Computed values

C₄H₄CuN₄O₆ (Pmna, No. 53) by r²SCAN+rVV10 shifted to the HSE06 gap → refractive index at long wavelengths 1.73, electronic permittivity 3.00, refractive index at 589 nm 1.77, birefringence at long wavelengths 0.103, birefringence at 589 nm 0.110, Abbe number 29
Ba₂Ti₆O₁₁N₂ (Cm, No. 8) by DFT (r2SCAN) → elastic constant (C46) 8.3 GPa
Li4Mn3Sb(PO4)4 (P1) by r²SCAN+U → field gradient Vzz (Sb) -57.9 ×10²¹ V/m², field gradient's asymmetry (Sb) 0.51, quadrupole coupling size (Sb) 761 MHz, highest NQR line (Sb) 218 MHz
V₅Ni (P1̄, No. 2) by HSE12 → density of states within about 0.4 eV of the Fermi level 0.584 states/eV per atom
CuTaS3 (Pnma), (001) surface, ending in 2 S over Ta by DFT (r2SCAN) → outer atoms move out from slab middle (S) 0.05 Å
TiPt₆Sn (P4/mmm, No. 123), neutral antisite Ti on the Sn sublattice (Ti_Sn), 32 atoms/cell by r²SCAN+D3(BJ)+SOC → density of states within about 0.4 eV of the Fermi level 0.435 states/eV per atom
NiSeO₄ (Cmcm, No. 63) by r²SCAN+U+rVV10 → volume 11 Å³/atom [experiment: volume 11.58 Å³/atom (diffraction)]
VCrAs4 (Cm) by DFT (r2SCAN) → mean Bader charge (V) 1.13 e, mean Bader charge (Cr) 0.88 e, mean Bader charge (As) -0.50 e
Cr₃Rh₄Ir (I4/mmm, No. 139) by r²SCAN+SOC → orbital moments (spins along a, Rh) 0.021 μB
Au₄Zn₅ (I4/mmm, No. 139) by DFT (r2SCAN) → states at the Fermi level per eV per atom of its element (Au 5d) 0.057, states at the Fermi level per eV per atom of its element (Zn 3d) 0.005
CsRbSiTeSe₂ (C2/m, No. 12) by r²SCAN+SOC → valence spin splitting 0.00 meV, valence spin splitting coefficient α 0.00 eV Å, conduction spin splitting 0.00 meV, conduction spin splitting coefficient α 0.00 eV Å
KLiHgSe₂ (I4̄m2, No. 119) by evGW0@r²SCAN → computed band gap 1.7 eV
Mg₂HgSe₃ (Cc, No. 9), antisite Se on the Hg sublattice (Se_Hg) by r²SCAN+rVV10 with HSE06 band edges (remark: further charges may be stable) → zero phonon line (electron capture at charge +1) 1.53 eV, relaxation energy (electron capture at charge +1) 0.68 eV, mean phonon energy (electron capture at charge +1) 23 meV, lower bound on the Huang Rhys factor (electron capture at charge +1) 30.0, classical barrier to nonradiative capture (electron capture at charge +1) 0.27 eV, emission peak if radiative (electron capture at charge +1) 0.85 eV
clinopyroxene NaInGe₂O₆, temp. 300 K by DFT (r2SCAN) → frequency below which heat is carried in 100 nm grains (50%) 66 cm-1, frequency below which heat is carried in 100 nm grains (90%) 221 cm-1
Ba2CoGe2O7 (P-421m), Ba migration by the interstitial mechanism, charge: 2, path: the easiest by HSE06 on a learned potential's paths → migration barrier 0.77 eV
Mg3RuPd2Sn3 (P-62m) by DFT (r2SCAN) → field gradient Vzz (Sn) -11.6 ×10²¹ V/m², field gradient's asymmetry (Sn) 0.71